First-principles data

LaFeO₃ in No. 74, (001) in-plane biaxial strain of +1.6%, no out-of-plane cell relaxation by r2SCAN => density of states within about 0.2 eV of the Fermi level 0.110 states/eV per atom, spin polarisation near the Fermi level -39.21 %, largest spin moment on one atom 4.075 μB, energy relative to the unstrained cell 6.449 meV/atom, mean in-plane stress, positive in tension 5.361 GPa [observed: unstrained LaFeO3 (orthorhombic perovskite, Pnma): ordered moment = 4.6 μB (for Fe)]
PtAl in No. 12 by r²SCAN+rVV10 => density of states within about 0.2 eV of the Fermi level 0.173 states/eV per atom, mean Fermi velocity 8.109 10⁵ m/s, Drude plasma energy (mean over directions) 4.963 eV, resistivity times mean free path, ρλ (mean over directions) 18.99 10⁻¹⁶ Ω m², energy relative to the P213 structure 76.03 meV/atom
BaMgNi5P2 in P4/mmm, +1% uniaxial strain along [110], other dimensions held by mBEEF => density of states within about 0.2 eV of the Fermi level 0.630 states/eV per atom
Hf₆CoSe₂ in No. 189, +1.6% [1-100] uniaxial strain by PBEsol => density of states within about 0.2 eV of the Fermi level 0.524 states/eV per atom, energy relative to the unstrained cell 2.287 meV/atom, uniaxial stress, positive in tension 2.593 GPa
Cs₂BiF₆ (1 1 1) in No. 225, 21.5 Å thick film by LDA (remark: doubtful: the average over energy may be far from the value at the Fermi level itself, and can even change the other way) => density of states within about 0.2 eV of the Fermi level 0.544 states/eV per atom
ScZrRh₆ in No. 123 by optB86b-vdW => density of states within about 0.2 eV of the Fermi level 0.943 states/eV per atom
CoPt₈ in No. 139 by HSE06 => density of states within about 0.2 eV of the Fermi level 0.596 states/eV per atom, spin polarisation near the Fermi level -2.63 %, largest spin moment on one atom 2.520 μB
Sc5SiSeS3 in Cm by MS-PBEl => density of states within about 0.2 eV of the Fermi level 0.426 states/eV per atom
Y₂ScAg in No. 99 by OFR2 => density of states within about 0.2 eV of the Fermi level 1.518 states/eV per atom, mean Fermi velocity 2.235 10⁵ m/s
Ti₂Ru₃Ni in No. 166 by r2SCAN => density of states within about 0.2 eV of the Fermi level 1.147 states/eV per atom, Drude plasma energy (mean over directions) 3.354 eV, Drude plasma energy (in the basal plane) 3.470 eV, Drude plasma energy (along c) 3.108 eV, resistivity times mean free path, ρλ (mean over directions) 9.882 10⁻¹⁶ Ω m², resistivity times mean free path, ρλ (in the basal plane) 9.441 10⁻¹⁶ Ω m²
TaAlGe in No. 63 by LDA => density of states within about 0.2 eV of the Fermi level 0.282 states/eV per atom
PdHF₆ in No. 12, (001) biaxial strain, ε = -0.75% by r²SCAN+D3(BJ) (remark: doubtful: the average over energy may be far from the value at the Fermi level itself, and can even change the other way) => density of states within about 0.2 eV of the Fermi level 0.663 states/eV per atom
IrCo₆Ni₅ (0 0 1) in No. 71, 15.7 Å thick film by LDA => density of states within about 0.2 eV of the Fermi level 1.477 states/eV per atom, spin polarisation near the Fermi level -52.18 %, largest spin moment on one atom 1.880 μB
Pt5SiP in P4/mmm by BLYP => density of states within about 0.2 eV of the Fermi level 0.489 states/eV per atom
ScVB4 in P6/mmm, (11-20) surface, 6.0 Å film by PBEsol => density of states within about 0.2 eV of the Fermi level 0.454 states/eV per atom
Zn₃Ru in No. 194 by HSE06 => density of states within about 0.2 eV of the Fermi level 0.323 states/eV per atom
CaAs in No. 194, initially NiAs-type by HSE06 => density of states within about 0.2 eV of the Fermi level 0.586 states/eV per atom, mean Fermi velocity 6.277 10⁵ m/s
YHf₂Zr₃N₆ (1 0 0) in No. 12, 13.7 Å thick film by PBEsol => density of states within about 0.2 eV of the Fermi level 0.269 states/eV per atom
L12 TaIr₃ by BLYP => density of states within about 0.2 eV of the Fermi level 0.406 states/eV per atom, mean Fermi velocity 5.886 10⁵ m/s
ScFeO₃ in No. 38 by optB88-vdW (remark: not the ground state) => density of states within about 0.2 eV of the Fermi level 0.370 states/eV per atom, spin polarisation near the Fermi level -42.19 %, largest spin moment on one atom 3.386 μB [observed: ScFeO3 (R3c): ordered moment = 3.71 μB (for Fe, roughly, at 5 K)]
Zr₂TiAu in No. 123 by vdW-DF => density of states within about 0.2 eV of the Fermi level 0.880 states/eV per atom, mean Fermi velocity 2.628 10⁵ m/s
CaRh2GaSi in I4mm by LAK => density of states within about 0.2 eV of the Fermi level 0.396 states/eV per atom
Ga₄Pb in No. 87, cell parameters taken from Al₄Pb by LDA => density of states within about 0.2 eV of the Fermi level 0.409 states/eV per atom
Hf₂Al in No. 194, cell parameters taken from Nb₂Al by PBEsol => density of states within about 0.2 eV of the Fermi level 0.758 states/eV per atom, Drude plasma energy (mean over directions) 4.542 eV, Drude plasma energy (in the basal plane) 4.080 eV, Drude plasma energy (along c) 5.349 eV, resistivity times mean free path, ρλ (mean over directions) 10.34 10⁻¹⁶ Ω m², resistivity times mean free path, ρλ (in the basal plane) 12.63 10⁻¹⁶ Ω m²
Ge₂SiC in No. 166, under 0.5 GPa pressure by GFN1-xTB (tight binding) => density of states within about 0.2 eV of the Fermi level 0.511 states/eV per atom
Nb₂CSe₂ in No. 166, (0001) biaxial strain, ε = -1% by OFR2 (remark: doubtful: the average over energy may be far from the value at the Fermi level itself, and can even change the other way) => density of states within about 0.2 eV of the Fermi level 0.219 states/eV per atom
Ga₂ZnN in No. 63 by BEEF-vdW => density of states within about 0.2 eV of the Fermi level 0.213 states/eV per atom
VAu in P4/mmm by r2SCAN => density of states within about 0.2 eV of the Fermi level 1.195 states/eV per atom, mean Fermi velocity 3.609 10⁵ m/s, Drude plasma energy (mean over directions) 5.822 eV, Drude plasma energy (in the basal plane) 6.195 eV, Drude plasma energy (along c) 4.992 eV, resistivity times mean free path, ρλ (mean over directions) 6.346 10⁻¹⁶ Ω m²
PdInSb₄ in No. 123, cell parameters taken from PdAgSb₄ by HSE06 => density of states within about 0.2 eV of the Fermi level 0.434 states/eV per atom
Mg2Co3As in R-3m by LDA => density of states within about 0.2 eV of the Fermi level 1.081 states/eV per atom, spin polarisation near the Fermi level -56.35 %, largest spin moment on one atom 0.647 μB
Ti₂YS in No. 160 by r2SCAN => density of states within about 0.2 eV of the Fermi level 1.157 states/eV per atom, mean Fermi velocity 1.779 10⁵ m/s
NbCu₇ in No. 225, cell parameters taken from NbCo₇ by AM05 => density of states within about 0.2 eV of the Fermi level 0.937 states/eV per atom